DFT results

Formula, Symmetry, experiment, Method, Bulk modulus [GPa]
ScNb₂Al₄, I4/mmm, -, DFT-PBEsol, 122
Sc₅Ru₄Pt, P4/mmm, -, PET-OMat-S (machine-learned potential), 138
Ba5Bi3F, Pnma, -, r2SCAN+rVV10, 30
Hf₂ZrN₄, Cmcm, -, DFT-r2SCAN, 246
Fe₃Pt₂PdNi₂, Pmmm, -, EAM (force field), 185
Ba3Te2O9, P63/mmc, -, DFT-r2SCAN, 76
caesium iodide (CsI), Fm3̄m, "CsI (Pm-3m): bulk modulus = 12.7 GPa (single crystal, 300 K, from single-crystal elastic constants)", DFT-PBEsol, 10
BaNi₄Sn₁₂, Im3̄, -, DFT-r2SCAN, 73
Sc₂Co₃Si, P6₃/mmc, -, DFT-r2SCAN, 137
double perovskite tricalcium tellurate, -, -, r2SCAN+rVV10, 130
xenotime thulium(III) phosphate, -, "bulk modulus = 144 GPa (zircon, 300 K, high-pressure XRD)", rev-vdW-DF2, 157
TaV₄Sb₄, I4/m, -, r2SCAN+rVV10, 61